HSE06 predicts that the (10-1) surface plane of B4Ba5F2O10 (No. 15) (terminated by Ba over O, from the bulk band edges) has a valence band maximum below the vacuum level of 5.65 eV.

r2SCAN+U gives Fe2MoO6 (No. 13) a max. atomic moment of 3.77 μ_B, a μ0M of 0.00 T and an E(lowest non-FM order) − E(FM) of -212.1 meV per magnetic atom.

the study of doping limits (r2SCAN, against HSE06's band edges) gives half-Heusler RuSbTa a p-type pinning level E_pin − E_VBM of -0.09 eV and an E_CBM − E_pin for n-type doping of -0.17 eV.

r2SCAN predicts that Ca4MgPd5 (No. 123) has a mean Bader atomic volume of calcium of 13.3 Å3, a mean Bader atomic volume of magnesium of 6.2 Å3 and a mean Bader atomic volume of palladium of 28.8 Å3.

r2SCAN+rVV10 predicts that the (010) surface plane of Ag2BaS2 (No. 62) has a valence band maximum below the vacuum level of 4.63 eV.

LDA gives Cd3Pt (No. 47) an electronic DOS in a window of about ±0.2 eV centered on the Fermi energy of 0.296 states/eV per atom and an average electron speed at the Fermi level of 10.29 10⁵ m/s.

r2SCAN gives CaGe2Pt (No. 63) a ħω_p of 3.75 eV, a root mean square (RMS) electron velocity on the Fermi surface of 5.72 ×10⁵ m/s, a product of electrical resistivity ρ and carrier mean free path λ of 22.5 ×10⁻¹⁶ Ω m², a plasma frequency along the direction where it is lowest of 2.97 eV, a largest principal value of ωp of 4.58 eV and a resistivity × MFP along the best axis of 16.1 ×10⁻¹⁶ Ω m².

r2SCAN+rVV10 predicts that S2Sn (No. 227) has an ionisation energy of a hydrogen-like donor of 44.1 meV, a donor Bohr radius of 13.0 Å and a static relative permittivity εr screening a point charge of 12.5.

DD-PBE0 gives ILi6O5P (No. 216) (+2% biaxial strain in the (001) plane) a computed energy band gap of 8.03 eV.

r2SCAN gives BeP2O6 (C2221) a powder SHG coefficient of 0.22 pm/V, a largest second-harmonic generation d coefficient for all-parallel polarisations of 0.31 pm/V and a Miller coefficient of 0.102 pm/V.

r2SCAN+rVV10 shifted to the HSE06 gap gives C12H16N2O4Se (C2) a photon energy at which the direct absorption coefficient reaches 1 μm⁻¹ of 5.33 eV, a computed offset of the absorption onset above the band gap of 0.18 eV, a photon energy at which the direct absorption coefficient reaches 10 μm⁻¹ of 5.55 eV, an optical absorption coefficient for vertical transitions at a wavelength of 589 nm of 0.00 per μm and a photovoltaic efficiency limit of a 0.5 μm film from direct optical transitions of 0.0 %.

r2SCAN+rVV10 gives NdB6 (111) [Pm-3m]/NbAs (001) [I41md] a minimum atom–atom distance between film and substrate of 2.18 Å.

SOGGA gives CdHgSTe (No. 25) a lowest Γ-point phonon frequency excluding acoustic modes (imaginary reported as negative) of 13.02 cm-1.

r2SCAN gives GaPd4Si (No. 62) a dNN(Pd–Si) of 2.41 Å and a dNN(Pd–Ga) of 2.45 Å.

r2SCAN+D4 gives matlockite-type ClFSr (No. 129) an elastic stiffness coefficient c33 of 78.0 GPa, an elastic stiffness coefficient c44 of 30.5 GPa and an elastic stiffness coefficient c66 of 32.6 GPa. As measured, it has a C33 of 76.8 GPa (ultrasonic and Brillouin scattering), a C44 of 28.7 GPa (ultrasonic and Brillouin scattering) and a C66 of 31.5 GPa (ultrasonic and Brillouin scattering).

HSE06 predicts that a neutral As-on-P antisite (site 1 of 2) in Al7P4As3 (P1) (28-atom cell) has a mean outward NN displacement Δr around the defect of 0.061 Å and a largest displacement of a host atom of 0.065 Å.

r2SCAN predicts that C2KO6Pb (No. 15) has a 2p orbital population per C atom (occupied states) of 1.4, a DOS-weighted average of E − EF over occupied C 2p states of -6.57 eV, a 2p orbital population per O atom (occupied states) of 4.7 and a DOS-weighted average of E − EF over occupied O 2p states of -3.87 eV.

r2SCAN predicts that AuBaSn2 (No. 63) has a G-modulus of 25.1 GPa, a Young modulus of 64.9 GPa, a Poisson's ratio ν of 0.29, a density of 8.07 g cm⁻³, a bulk modulus (K) of 51.2 GPa and an AU of 0.36.

r2SCAN predicts that CuGaSSe (No. 24) has an E_hull of 8 meV atom⁻¹, an energy of cohesion of 3.69 eV per atom and a density of 5.04 g cm⁻³.

r2SCAN gives Na2YHgF8 (P-1) a Vzz at the Na nucleus of 0.45 ×10²¹ V/m², an asymmetry parameter of the electric field gradient at Na of 0.57, a Na quadrupolar coupling constant CQ (absolute value) of 1.13 MHz, a maximum sodium nuclear quadrupole resonance (NQR) frequency of 0.592 MHz, a Vzz at the Y nucleus of 8.97 ×10²¹ V/m² and an asymmetry parameter of the electric field gradient at Y of 0.65.

r2SCAN predicts that ZrTaNi2 (Amm2) has an unscreened intraband plasma energy of 3.18 eV, a lowest principal unscreened plasma frequency of 2.70 eV, a lowest plasmon energy ħω_pl of 16.47 eV, a solar energy absorption of an opaque layer of 42 %, a visible transmittance T_vis at a film thickness of 10 nm of 21 % and a width of the hyperbolic region of 0.00 eV.

N12 gives Ag3Pt (No. 12) a lowest Γ-point phonon frequency excluding acoustic modes (imaginary reported as negative) of 78.29 cm-1.

r2SCAN on a learned potential's paths predicts that Sr vacancy hopping in P3Sr (No. 12) (path: the easiest) has a migration barrier Em of 0.92 eV.

r2SCAN predicts that V2RuSi (P4122) has a density of 7.53 g cm⁻³, an energy relative to the most stable decomposition products of 29 meV atom⁻¹, an energy of cohesion of 5.68 eV per atom and a N(EF) of 0.61 per eV per atom.